CdTeS (62.9% S) (space group F-43m, #216), disordered solid solution by r2SCAN+rVV10 => mixing energy 24.5 meV/atom, regular-solution coefficient of the mixing energy 0.210 eV per shared site, mass density 5.30 g/cm³, excess volume over the linear Vegard interpolation between end members -0.6 %
Ba4FeRuO8 (space group Cmmm, #65), (010) slab, terminated by Ba2O2 over FeRuO4 by r2SCAN+U => site-projected magnetic moment of the outermost Ru atoms 1.54 μ_B, site-projected magnetic moment of the outermost Fe atoms 3.89 μ_B
Ti4PSe5 (space group C2/m, #12) by DFT (r2SCAN) => Re(ε) at 633 nm 1.9, ε″(633 nm) 13
C14H14O2S2 (space group P-1, #2) by hybrid DFT (HSE06) => theoretical E_g 3.74 eV
MgCN2 (space group R-3m), interstitial H, in the growth that favours it most by r2SCAN with HSE06 band edges => formation energy at the VBM for charge state +1 0.10 eV, formation energy at the VBM for charge state 0 3.05 eV, formation energy at the VBM for charge state -1 5.15 eV
MoPt2 (space group Immm, #71) by PET-OMAD-S (machine-learned potential) => atomic volume 14.9 Å³/atom [experiment: volume 15.06 Å³/atom (diffraction)]
Sr2Mn2O4Se (space group Pnma) by hybrid DFT (HSE06) => theoretical minimum direct band gap 2.87 eV
ordered Hf0.5Ti0.5O2 (space group P2/c, #13), temperature: 300 K by DFT (r2SCAN) => percentage ratio of third-order to harmonic forces under classical thermal sampling 13, percentage of the inverse lifetime of heat-carrying phonons due to four-phonon collisions 6, wave-like tunneling share of κ_L in percent 11
Na3Co(AsO4)(CO3) (space group P21) by r2SCAN+U => theoretical E_g 3.66 eV
BeCd2ZnTe4 (space group R3m, #160) by hybrid DFT (HSE06) => theoretical E_g 1.90 eV
IrCo6Ni5 (space group Cmmm), +1.5% uniaxial strain along [001] by DFT (PBEsol) => density of electronic states g(E) within roughly 0.4 eV on either side of the Fermi level 1.215 states/eV per atom, electron spin polarization in an energy window around E_F -49.43 %, highest spin magnetic moment among all atomic sites 1.713 μ_B, energy difference ΔE with respect to the unstrained lattice 1.551 meV/atom, uniaxial stress (tension positive) 3.289 GPa
α-gallium orthophosphate (space group P3_121, #152), gallium interstitial, in the growth environment that most promotes this defect by r2SCAN with HSE06 band edges (remark: further charges may be stable) => formation energy at the VBM for charge state +3 -5.92 eV, formation energy at the VBM for charge state +2 -3.15 eV, formation energy at the VBM for charge state +1 -0.89 eV
C3H4N4O2 (space group P21/c) by r2SCAN+rVV10 => Bader partial charge averaged over C sites 0.94 e, Bader partial charge averaged over H sites 0.37 e, Bader partial charge averaged over O sites -1.24 e, Bader partial charge averaged over N sites -0.46 e
Ba3Be4Si4B4O21 (space group Pmn2_1, #31) by r2SCAN, of the electrons alone, at long wavelengths => refr. index 1.721, n_max − n_min 0.011
Tm3U2O10 (space group C2/m, #12) by r2SCAN+U (remark: 4f levels left out) => hull distance 5 meV/atom, mass density 10.41 g/cm³, total magnetic moment μ_tot excluding 4f electrons 1 μB per formula unit
SrRhBi (space group P2_1/c, #14) by r2SCAN+rVV10 => N_4d(E_F) of Sr in states/(eV·Sr atom) 0.14, N_4d(E_F) of Rh in states/(eV·Rh atom) 0.29, N_6s(E_F) of Bi in states/(eV·Bi atom) 0.022, N_6p(E_F) of Bi in states/(eV·Bi atom) 0.22
FrAsP2O8 (space group P-3, #147) by r2SCAN shifted to the HSE06 gap => refractive index at 589 nm (E ⊥ c) 1.66, refractive index along the c axis at 589 nm 1.70
Ru2CuPtO8 (space group Immm), -1% biaxial strain in the (100) plane by PET-OMat-S (machine-learned potential) => energy difference ΔE with respect to the unstrained lattice 2.149 meV/atom, average in-plane stress (tensile positive) -3.265 GPa
V2MoCr (space group F-43m, #216) by hybrid DFT (HSE06) (remark: without LO-TO splitting) => highest-frequency Γ mode without LO–TO splitting 327 cm^-1
Li2PuZr2S6 (space group C2/m, #12) by hybrid DFT (HSE06) => theoretical E_g 0.00 eV
CsZnRhF6 (space group Imma, #74) by DFT (r2SCAN) => a-axis electron effective mass 1.0 m₀, m_e* along b 12 m₀, electron effective mass along c 18 m₀
mercuric sulfide (space group C2, #5) by PET-MAD-S 1.6+D3(BJ) (machine-learned potential) => atomic volume 23.9 Å³/atom [experiment: HgS (F-43m): volume 25.05 Å³/atom (diffraction)]
In4SiGeS2Te4 (space group Amm2) by hybrid DFT (HSE06) => theoretical E_g 0.00 eV
CoNiGa2 (space group P4/mmm, #123) by DFT (r2SCAN) => lowest q = 0 optical phonon frequency ν_opt (minus sign if imaginary) 126.1 cm^-1
CsSc2Cl7 (space group P21/m) by r2SCAN+rVV10 => m_e* along b 2.1 m₀, electron effective mass at 7° from the a axis 4.5 m₀, electron effective mass in a direction tilted 7 degrees from the perpendicular to the ab plane 17 m₀
YFeSn3 (space group Amm2, #38) by DFT (r2SCAN) => Y-site V_zz -1.47 ×10²¹ V/m², Y-site field-gradient asymmetry parameter 0.60, Fe-site V_zz -1.28 ×10²¹ V/m², Fe-site field-gradient asymmetry parameter 0.39
Au2GaAl (space group P21/c) by DFT (r2SCAN) => Ga-site V_zz -2.75 ×10²¹ V/m², Ga-site field-gradient asymmetry parameter 0.99, magnitude of the Ga quadrupole coupling constant 11.4 MHz, maximum gallium nuclear quadrupole resonance (NQR) frequency 6.53 MHz, Al-site V_zz 1.88 ×10²¹ V/m², Al-site field-gradient asymmetry parameter 0.31
CuZnGa3 (space group C2/m, #12) by DFT (r2SCAN) => maximum ρλ over the transport axes 11.3 ×10⁻¹⁶ Ω m²
C50H48N6S2 (space group P-1, #2) by r2SCAN+D3(BJ) (remark: doubtful: the cell isn't fully relaxed) => directionally averaged hole effective mass (harmonic mean) 2.256 m₀, Voigt–Reuss–Hill shear modulus 3.68 GPa, VRH Young's modulus 9.75 GPa, VRH Poisson's ratio 0.323
molybdenum diphosphide (space group C2/m, #12) by hybrid DFT (HSE06) => lowest q = 0 optical phonon frequency ν_opt (minus sign if imaginary) 193.6 cm^-1
Ba3Sc4O9 (space group R-3, #148) by RS-DDH (remark: doubtful: the cell's symmetry or starting geometry may have kept it from a lower structure) => theoretical E_g 5.56 eV
vanadium(III) oxyfluoride (space group P2_1, #4) by r2SCAN+U => bulk modulus divided by modulus of rigidity 2.43, speed of longitudinal sound waves 7.77 km/s, shear wave velocity 4.01 km/s, Debye-averaged speed of sound 4.49 km/s, Θ_D 601 K, minimum lattice contribution to the thermal conductivity 1.8 W/m-K